Computed values

* EuO₂ (C2/m, No. 12): HSE06 theoretical minimum direct band gap 3.35 eV
* Tl₃FeCl₆ (Cmc2₁, No. 36): r²SCAN+U+rVV10 theoretical minimum direct band gap 1.67 eV, theoretical band gap with SOC 1.66 eV
* α-cristobalite SiO₂ (P4₁2₁2, No. 92): GW (G0W0@r²SCAN) theoretical minimum direct band gap 9.60 eV, Z_VBM 0.82, QP weight at the CBM 0.89; vs expt.: SiO2 (P42/mnm): optical gap 8.75 eV (single crystal, 290 K, optical absorption threshold)
* Ga₂HfBr₆ (P3̄1m, No. 162): HSE06 theoretical minimum direct band gap 2.99 eV, theoretical band gap with SOC 2.91 eV, theoretical E_g^dir (with SOC) 2.91 eV
* InSiS₃ (P3̄1m, No. 162): HSE06 theoretical minimum direct band gap 2.91 eV, theoretical band gap with SOC 2.23 eV
* Cs₃Pr₂ScSe₆ (C2/m, No. 12): HSE06 (remark: 4f levels left out) theoretical minimum direct band gap 2.84 eV
* MgFeV(P₂O₇)₂ (P1, No. 1): r²SCAN+U theoretical minimum direct band gap 1.22 eV
* Ca₂SnO₄ (Pbam, No. 55): HSE06 theoretical minimum direct band gap 4.61 eV, theoretical band gap with SOC 4.55 eV, ρ_calc 4.79 g/cc, energy relative to competing phases -24 meV atom⁻¹; vs expt.: band gap 5.05 eV